First-principles data

CaFe2O4-type SrIn2O4 | hybrid DFT (HSE06) | calculated min. direct gap: 3.52 eV | calculated band gap in the presence of spin-orbit coupling: 3.46 eV [experiment: optical gap 3.8 eV (from a Tauc plot, at an unstated temperature, by diffuse reflectance, on a powder), band gap 3.6 eV (tunnel structure)]
ZrFeAl3 in Pnma | DFT (r2SCAN) | elastic modulus c44: 92.1 GPa | elastic modulus c55: 50.4 GPa | elastic modulus c66: 72.9 GPa
CaAg4Sn12 in Im-3 | DFT (r2SCAN) | Bader partial charge averaged over Ca sites: 1.45 e | Bader partial charge averaged over Ag sites: -0.57 e | Bader partial charge averaged over Sn sites: 0.07 e
MgCd2Ti3Ru3Ir3 in Imm2 | MACE-MPA-0 (machine-learned potential) | shear sound speed (polycrystalline): 2.433 km s⁻¹ | Debye temperature Θ_D from the average sound velocity: 326.6 K
WRu3N4 in Pmm2 | MS2 | average DOS within approximately ±0.2 eV of the Fermi level: 0.578 states/eV per atom
W4Pd5Pt3 in C2 | DFT (r2SCAN) | W-site bond length averaged over the 12 nearest neighbours: 2.767 Å
Ba(N3)2 in P21/m | r²SCAN0 (remark: of the electrons alone, at long wavelengths) | refraction index: 1.68 | birefringence δ: 0.299
YTiTaO6 in P21/c | DFT (r2SCAN) | Bader partial charge averaged over Y sites: 2.30 e | Bader partial charge averaged over Ti sites: 2.33 e | Bader partial charge averaged over Ta sites: 3.01 e | Bader partial charge averaged over O sites: -1.27 e
Fe3GaAl2 in P4/mmm | DFT (r2SCAN) (remark: doubtful) | net magnetization: 0.39 Bohr magnetons per atom
HfCuAl in Imm2 | DFT (r2SCAN) | reflectivity for light of wavelength 450 nm: 42 % | reflectivity for light of wavelength 550 nm: 45 % | reflectivity for light of wavelength 633 nm: 50 % | reflectivity for light of wavelength 650 nm: 51 %
ordered Mg0.5Zn0.5O in Pmc21, holes | r²SCAN with spin–orbit coupling | absolute Seebeck coefficient S(T = 900 K) at doping level N = 1e+18 cm⁻³: 860 μV K⁻¹ | absolute Seebeck coefficient S(T = 900 K) at doping level N = 1e+19 cm⁻³: 662 μV K⁻¹ | absolute Seebeck coefficient S(T = 900 K) at doping level N = 1e+20 cm⁻³: 464 μV K⁻¹ | absolute Seebeck coefficient S(T = 900 K) at doping level N = 1e+21 cm⁻³: 270 μV K⁻¹
C12H19N3O3 in P21 | r²SCAN+rVV10 | hull distance: 110 meV per atom | cohesion energy: 4.63 eV per atom | crystallographic density D_x: 1.32 g/cc
IrSbAs in P21/c | DFT (r2SCAN) | energy separation between the two highest valence bands: 0.00 eV
LaRhAu in P21/c | DFT (r2SCAN) | plasma energy: 2.43 eV | Fermi velocity v_F (rms): 3.47 ×10⁵ m/s | λ × ρ_0: 31.1 ×10⁻¹⁶ Ω m² | minimum plasma frequency: 2.00 eV | maximum plasma energy ħω_p: 2.76 eV | resistivity–mean free path product along the best axis: 24.7 ×10⁻¹⁶ Ω m²
YbRuIrGe2 in I-4m2 | DFT (r2SCAN) | 5d orbital population per Ir atom (occupied states): 8.1 | centre of gravity of the occupied Ir 5d states with respect to the Fermi energy: -3.11 eV | 4s orbital population per Ge atom (occupied states): 1.2 | centre of gravity of the occupied Ge 4s states with respect to the Fermi energy: -9.61 eV | 4p orbital population per Ge atom (occupied states): 2.8 | centre of gravity of the occupied Ge 4p states with respect to the Fermi energy: -3.91 eV
Sr2Cu2Ga in C2/c | DFT (r2SCAN) | absolute value of eQV_zz/h at the copper nucleus: 30.0 MHz | max. NQR freq. (Cu): 15.2 MHz | main component V_zz of the EFG tensor at Ga: -2.90 ×10²¹ V/m² | Ga quadrupolar asymmetry parameter η_Q: 0.31 | absolute value of eQV_zz/h at the gallium nucleus: 12.0 MHz | max. NQR freq. (Ga): 6.09 MHz
monazite-type CaSeO4, (001) face | DFT (r2SCAN) | γ_surf: 0.42 J/m^2
monoclinic Cu2GeS3 | DFT (r2SCAN) | Fröhlich binding energy for holes: 9 meV | binding energy E_b of the Frohlich electron polaron: 4 meV
Hf2Ta3Ru in P63/mmc | DFT (r2SCAN) | partial DOS of Hf 5d states at E_F per eV and Hf atom: 0.36 | partial DOS of Ta 5d states at E_F per eV and Ta atom: 0.40 | partial DOS of Ru 4d states at E_F per eV and Ru atom: 0.15
SrCu2(TeO3)2Cl2 in P21 | DFT (r2SCAN) | O rms displacement from equilibrium along a, ⟨u_a²⟩^(1/2), at 298 K: 0.104 Å | rms displacement of O along the b axis at 298 K: 0.116 Å | 298 K rms displacement ⟨u_c²⟩^(1/2) of oxygen atoms: 0.108 Å
K2Tl3NpO6 in C2/m | DFT (r2SCAN) | 3p orbital population per K atom (occupied states): 6.0 | VBM-referenced center of mass of the occupied K 3p partial DOS: -12.58 eV | 6s orbital population per Tl atom (occupied states): 1.7 | VBM-referenced center of mass of the occupied Tl 6s partial DOS: -3.74 eV | 6p orbital population per Tl atom (occupied states): 0.7 | VBM-referenced center of mass of the occupied Tl 6p partial DOS: -2.70 eV
CrSeS in P-6m2 | r²SCAN+rVV10 | first-order pressure coefficient of the electronic gap: 21.9 meV/GPa | calculated volume deformation potential of the band gap a_V: -0.68 eV | calculated derivative of the smallest direct gap with respect to ln V: -0.77 eV | d ln M/d ln V: 0.65 | bulk modulus under hydrostatic loading: 30.9 GPa
CaLuIO6 in P-31c | DFT (r2SCAN) | E_f: -2.06 eV per atom
Ba2UOsO8 in P-1 | DFT (r2SCAN) | electron band mass: 5.80 m0